Ca3Mg2Fe(CO3)6 (P-1) by r2SCAN+U => rms vibrational amplitude of Ca in the a direction at 298 K 0.093 angstrom, RMS atomic displacement (Ca, b axis, 298 K) 0.087 angstrom, rms vibrational amplitude of calcium in the c direction at 298 K 0.091 angstrom, rms vibrational amplitude of Mg in the a direction at 298 K 0.079 angstrom, RMS atomic displacement (Mg, b axis, 298 K) 0.085 angstrom, rms vibrational amplitude of magnesium in the c direction at 298 K 0.083 angstrom
Cs2KInBi2 (Ibam) by r2SCAN+rVV10 => indium 5p occupation number per atom 1.9, bismuth 6s occupation number per atom 1.7, centre of gravity of the occupied Bi 6s states with respect to the top of the valence band -9.86 eV, bismuth 6p occupation number per atom 4.1, centre of gravity of the occupied Bi 6p states with respect to the top of the valence band -1.01 eV
K4Y3InS8 (R-3m) by r2SCAN+SOC => valence-band spin splitting Δv 0.00 meV, VB spin-splitting coefficient α 0.00 eV Å, CB spin splitting 0.00 meV, linear spin-splitting coefficient of the conduction band 0.00 eV Å
Sb2AsS2 (C2/m) by r2SCAN+rVV10 => effective mass of electrons 0.22 mₑ
KCu2NbS4 (Ama2) by r2SCAN => highest LO frequency of the IR-active modes 459 cm-1
Ca5Sn2As6 (Pbam) by r2SCAN => atomic volume 26 Å3/atom
Hf3O3N2 (Cm), substitutional manganese on the hafnium site, site 2a at 0.73 0 0.88 by r2SCAN with HSE06 band edges => FWHM at room temperature of the luminescence from hole capture by a centre of charge -2 0.61 eV
PbAg2GeO4 (I222) by vdW-DF-cx => effective mass of electrons 0.71 mₑ
IrSc on amorphous Al2O3 by r2SCAN with HSE06 band edges (remark: a learned potential made the glass; doubtful) => p-type Schottky barrier 4.75 eV
C4H8Br2CuN2O4 (C2/c) by HSE06 => size of the largest magnetic moment inside any copper atomic sphere 0.70 Bohr magnetons
Sr3Si2B6O16 (P-1) by r2SCAN+SOC => valence-band spin splitting Δv 0.00 meV, VB spin-splitting coefficient α 0.00 eV Å, CB spin splitting 0.00 meV, linear spin-splitting coefficient of the conduction band 0.00 eV Å
C8H8N4S (P-1) by r2SCAN+rVV10 => B0 15 GPa
C10H18N2NiO8 (P21/c) by r2SCAN+rVV10 => B0 21 GPa
monoclinic ZrO2, substitutional magnesium on the zirconium site neighboring substitutional nitrogen on the oxygen site by r2SCAN => E_bind (isolated defects minus complex) for (Mg_Zr–N_O) (q = +2) from Mg_Zr (q = -2) + N_O (q = +4) 2.99 eV, E_bind (isolated defects minus complex) for (Mg_Zr–N_O) (q = 0) from Mg_Zr (q = -2) + N_O (q = +2) 1.51 eV, E_bind (isolated defects minus complex) for (Mg_Zr–N_O) (q = -3) from Mg_Zr (q = -2) + N_O (q = -1) -0.61 eV
Pd5AuSb (P4/mmm) by r2SCAN => lattice constant a 4.027 angstrom, c lattice constant 7.372 angstrom, mass density 11.81 g/cm³, nearest-neighbor distance averaged over all atoms 2.689 angstrom
BaLa2S4 (Pnma), at 300 K by r2SCAN+rVV10 => a-axis κph within one 100 nm crystallite 1.2 W/m·K, single-grain lattice thermal conductivity κl (b axis, 100 nm grain) 2.1 W/m·K, c-axis lattice thermal conductivity of a single 100 nm grain 1.2 W/m·K
Na2RaSiS4 (I-42m) by r2SCAN+D3(BJ) => static dielectric constant κ 9
CaLi (Pm-3m) by HSE06 => B0 16 GPa
Li2BiPuS4 (P2/m) by r2SCAN => magnetic moment per atom 0.0 μ_B/atom
Y2PtTe, film with its surfaces parallel to the (11-20) planes, about 10 Å thick (on the ordered crystal's own axes) by PBEsol => workfunction 3.5 eV
CaNbF6 (P-1) by r2SCAN => calculated minimum direct band gap 0.81 eV
Ba3In2P4 (C2/c), antisite indium on the phosphorus sublattice, site 8f at 0.12 0.33 0.03, in the growth that favours it most by r2SCAN+rVV10 with HSE06 band edges (remark: further charges may be stable) => formation energy at the VBM for charge state +4 1.39 eV, formation energy at the VBM for charge state +3 1.65 eV, formation energy at the VBM for charge state +2 1.53 eV, formation energy at the VBM for charge state +1 1.66 eV, formation energy at the VBM for charge state 0 2.12 eV, formation energy at the VBM for charge state -1 2.91 eV
chalcopyrite CuGaSe2 (I-42d), +1% biaxial strain in the (100) plane by optB88-vdW => atomic volume 23 Å3/atom [measured: unstrained CuGaSe2 (I-42d): volume = 21.76 Å³/atom (293 K, diffraction)]
AgTaO3 (R-3c), interstitial Ta by r2SCAN with HSE06 band edges => no. of unpaired electrons for defect charge +5 0.00, no. of unpaired electrons for defect charge +4 1, no. of unpaired electrons for defect charge +1 0.00